Compound  Symmetry  Case  experiment  Theory  Remark  Result
Ga2Pd5Sr  #71  +1.2% biaxial strain in the (100) plane  -  SevenNet-0 (machine-learned potential)  -  mean atomic volume 19 Å3/atom
ScNb2Ga2  P4/mbm  -  -  r2SCAN meta-GGA  -  mean atoms-in-molecules (AIM) basin volume for Sc 11.6 Å3; mean atoms-in-molecules (AIM) basin volume for Nb 19.2 Å3; mean atoms-in-molecules (AIM) basin volume for Ga 19.1 Å3
Sc6FeSb2  P-62m  -  -  r2SCAN meta-GGA  -  ε2^inter(3 eV) 12; ε2^inter(5 eV) 7.7
CuNi4Pd3  #99  -  -  r2SCAN meta-GGA  -  magnetic moment per atom 0.5 μB per atom
F6TiV  #225  (110) slab, terminated by 2 F, with TiVF2 beneath  -  r2SCAN+U  -  change in distance of the outermost F atoms from the slab midplane on relaxation -0.03 Å
Ti5Al  P-62m  -  -  r2SCAN meta-GGA  -  G-modulus 67.6 GPa; E 171 GPa; Poisson ratio 0.26; mass density 4.36 g/cm³; bulk modulus 120 GPa; universal anisotropy index A^U 0.00
CuH6RhSr  #149  -  -  HSE06 hybrid DFT  -  theoretical smallest direct band-gap energy Eg,dir 2.28 eV; theoretical SOC-corrected band gap 1.10 eV
CaCrO4  #63  -  CaCrO4 (I41/amd): quadrupole coupling 0.96 MHz (for Ca, for ⁴³Ca, by solid-state nuclear magnetic resonance, on a powder)  r2SCAN meta-GGA  -  electric field gradient (EFG) Vzz at calcium nuclei -2.21 ×10²¹ V/m²; EFG asymmetry parameter η at the Ca site 0.29; magnitude of the Ca quadrupole coupling constant 2.18 MHz; max. NQR freq. (Ca) 0.463 MHz; electric field gradient (EFG) Vzz at chromium nuclei 0.33 ×10²¹ V/m²; EFG asymmetry parameter η at the Cr site 0.23
Ca5Au2O8  P-1  no spin  -  r2SCAN meta-GGA  -  theoretical smallest direct band-gap energy Eg,dir 2.21 eV
IrRu5V6  #10  -  -  r2SCAN meta-GGA  -  shortest V–V bond length 2.47 Å; NN V–Ru separation 2.48 Å; NN V–Ir separation 2.62 Å
C12H14N4O4Zn  #15  -  -  r2SCAN+rVV10  -  mh* (∥ c) 4.8 m₀
Cd2OSe  #122  at 8 GPa  -  HSE06 hybrid DFT  -  theoretical band gap 1.0 eV
AuCs2CuSe2  #12  -  -  r2SCAN+D3(BJ)-ATM  -  lowest optical phonon frequency at Γ (imaginary shown as negative) 23.30 cm⁻¹; average ε∞ 4.342; long-wavelength index of refraction (isotropic average) 2.084
Bi2MgO6  P42/mnm  -  -  r2SCAN meta-GGA  -  elastic stiffness C11 176 GPa; elastic stiffness C12 119 GPa; elastic stiffness C13 104 GPa; elastic stiffness C33 298 GPa; elastic stiffness C44 69.7 GPa; elastic stiffness C66 154 GPa
AgCuSn  #71  -  -  r2SCAN meta-GGA  -  hyperbolic bandwidth 0.00 eV; mean imaginary part of the interband dielectric function from 800 to 2500 nm 56
AlCu2InS3Se  #1  electron transport  -  HSE06 + SOC  -  thermoelectric power at 900 K and a carrier density of 1e+18 cm⁻³ -437 μV K⁻¹; thermoelectric power at 900 K and a carrier density of 1e+19 cm⁻³ -245 μV K⁻¹; thermoelectric power at 900 K and a carrier density of 1e+20 cm⁻³ -94 μV K⁻¹
Br8Ca2KPu  #10  -  -  r2SCAN+rVV10  -  [101]-direction electron mass 13 m₀
Br6RbSnY  #149  -  -  r2SCAN meta-GGA  -  average ε∞ 3.201; long-wavelength index of refraction (isotropic average) 1.789; signed birefringence (nε − nω) -0.182
YMgInAl  Pmmm  -  -  r2SCAN meta-GGA  -  electric field gradient (EFG) Vzz at indium nuclei 10.8 ×10²¹ V/m²; EFG asymmetry parameter η at the In site 0.78; magnitude of the In quadrupole coupling constant 203 MHz; max. NQR freq. (In) 32.0 MHz; electric field gradient (EFG) Vzz at aluminum nuclei 2.36 ×10²¹ V/m²; EFG asymmetry parameter η at the Al site 0.83
Cu4Sb2Sr  #166  -  -  PET-OMat-S (machine-learned potential)  doubtful: the cell is unstable against strain in DFT  elastic tensor component C11 115.2 GPa; elastic tensor component C12 56.32 GPa; elastic tensor component C13 40.77 GPa; elastic tensor component C33 98.92 GPa; elastic tensor component C44 -51.60 GPa
Ca3Ge4Pt4  #71  -  -  r2SCAN meta-GGA  -  reflectance at 450 nm 49 %; reflectance at 550 nm 53 %; reflectance at 633 nm 52 %; reflectance at 650 nm 52 %
Ag2AuMg3Pd6  #12  +0.8% biaxial strain in the (001) plane  -  HSE06 hybrid DFT  -  DOS near EF (about ±0.4 eV) 0.213 states/eV per atom; E_strain 1.458 meV/atom; avg. in-plane stress (+ = tension) 1.799 GPa
wurtzite InSb  -  substitutional Sn impurity at the Sb site, in the growth that favours it most  -  r2SCAN+rVV10 with HSE06 band edges  -  ΔEf(q = 0) with the Fermi energy at the VBM 0.55 eV; ΔEf(q = -1) with the Fermi energy at the VBM 0.57 eV
Pd3Au4Zn  C2/m  -  -  r2SCAN meta-GGA  -  Pd 4d contribution to N(EF) in states per eV per Pd atom 0.48; Au 5d contribution to N(EF) in states per eV per Au atom 0.088; Zn 3d contribution to N(EF) in states per eV per Zn atom 0.004
La3Y  #139  -  -  r2SCAN meta-GGA  -  electron occupation of the 5d subshell per lanthanum atom 2.4; occupied La 5d band center relative to the Fermi level -0.85 eV; electron occupation of the 4f subshell per lanthanum atom 0.1; occupied La 4f band center relative to the Fermi level -0.50 eV; electron occupation of the 4d subshell per yttrium atom 1.7; occupied Y 4d band center relative to the Fermi level -0.77 eV
SiSnTe3  #162  -  -  r2SCAN+rVV10  -  mass density 5.59 g/cm³; E_coh 3.35 eV/atom; Fermi-level density of states 0.402 per eV per atom
BaMg2Bi2  I4/mmm  -  -  r2SCAN+rVV10 shifted to the HSE06 gap  -  no(589 nm) 4.14; RI at 589 nm (along c) 6.59
LiNbO3-type FeGaO3  R3c  -  -  r2SCAN+U  -  mean atomic volume 10 Å3/atom
Ti2TaZn2  I4/mmm  -  -  r2SCAN meta-GGA  -  plasma frequency ωp 4.05 eV; square root of the mean-square Fermi velocity 3.92 ×10⁵ m/s; ρ·λ 13.1 ×10⁻¹⁶ Ω m²; minimum plasma energy ħω_p 2.46 eV; highest plasma frequency ωp in any direction 4.64 eV; product of resistivity and electron mean free path along the most favourable axis 9.93 ×10⁻¹⁶ Ω m²
DyPd2Si2  #139  -  -  r2SCAN meta-GGA  -  formation enthalpy -1.0 eV/atom
Ge4Se6Si  #9  -  -  HSE06 hybrid DFT  -  theoretical band gap 1.7 eV
CaAl2Si2-type As2BaMg2  #164  -  -  HSE06 + SOC  -  undoped thermopower at 900 K with ∇T along a -405 μV K⁻¹; thermopower S (undoped, c direction, 900 K) 449 μV K⁻¹